First-principles data

BiSb$_{3}$S$_{3}$ in R$\bar{3}$m, (0001) in-plane biaxial strain of +2%, no out-of-plane cell relaxation by HSE06+D3(BJ) -> calculated E$_{gap}$ 0.00 eV
Ba$_{6}$RhP$_{2}$Cl$_{3}$ in C2/m by HSE06 -> calculated E$_{gap}$ 2.01 eV
Hf$_{2}$Pb in I4/mcm by HSE06 -> calculated E$_{gap}$ 0.00 eV
Na$_{3}$YNp$_{2}$S$_{6}$ in C2/m by r²SCAN -> calculated E$_{gap}$ 0.68 eV
CuZn3 in I4/mmm by r²SCAN+SOC -> calculated E$_{gap}$ 0.00 eV
Pt$_{3}$Pd$_{4}$Ge$_{4}$ in P3m1 by vdW-DF3-opt2 -> calculated E$_{gap}$ 0.00 eV
MgCdZn2S4 in I-42m, +1.5% biaxial strain in the (001) plane by TASK -> calculated E$_{gap}$ 3.66 eV
MgZnTe2 in R3m, +1.5% biaxial strain in the (0001) plane by HSE06 -> calculated E$_{gap}$ 2.10 eV
ZnWN$_{2}$ in P6$_{3}$mc by HSE06+D3 -> calculated E$_{gap}$ 0.68 eV
lithium chloride (LiCl) in P6$_{3}$/mmc by HSE06 -> calculated E$_{gap}$ 6.96 eV; vs experiment: LiCl (Fm-3m): band gap 9.5 eV (approximate, exciton absorption not clearly separated, optical absorption)
CsRbHfF$_{4}$Br$_{2}$ in Cm, (1,1) superlattice by TM -> calculated E$_{gap}$ 5.01 eV
C$_{10}$H$_{8}$O$_{4}$ in P$\bar{1}$ by HSE06 -> calculated E$_{gap}$ 2.73 eV
Janus SnSSe in P3m1 by DD-r²SCANH -> calculated E$_{gap}$ 1.78 eV; vs experiment: SnSSe (alloy, P-3m1): band gap 1.59 eV (nanostructure, diffuse reflectance)
η-AuSn$_{4}$ in Ccce by HISS -> calculated E$_{gap}$ 0.00 eV
Ga$_{3}$AlP$_{2}$Sb$_{2}$ in P3m1, +2% uniaxial strain parallel to [11$\bar{2}$0] by GGA-PBEsol -> calculated E$_{gap}$ 0.00 eV
Sr$_{2}$ScAs$_{2}$ in Ibam by HSE06 -> calculated E$_{gap}$ 0.05 eV
Pt$_{2}$AlSn in P2$_{1}$/m by r²SCAN -> calculated E$_{gap}$ 0.00 eV
Mo$_{2}$Si in I4/mcm by HISS -> calculated E$_{gap}$ 0.00 eV
Rb$_{2}$AgFeBr$_{6}$ in Fm$\bar{3}$m by HSE06 -> calculated E$_{gap}$ 1.51 eV
K2AgCeBr6 in P21/c by r²SCAN+U -> calculated E$_{gap}$ 2.10 eV
Ti$_{6}$TaSnO in Pmn2$_{1}$ by r²SCAN -> calculated E$_{gap}$ 0.00 eV
TiPd$_{12}$Sb$_{3}$ in P4/mmm by r²SCAN -> calculated E$_{gap}$ 0.00 eV
Mg$_{3}$PN in Pm$\bar{3}$m by r²SCAN -> calculated E$_{gap}$ 2.20 eV
Nd$_{2}$SnS$_{5}$ in Pbam by HSE06 (remark: 4f levels left out) -> calculated E$_{gap}$ 0.63 eV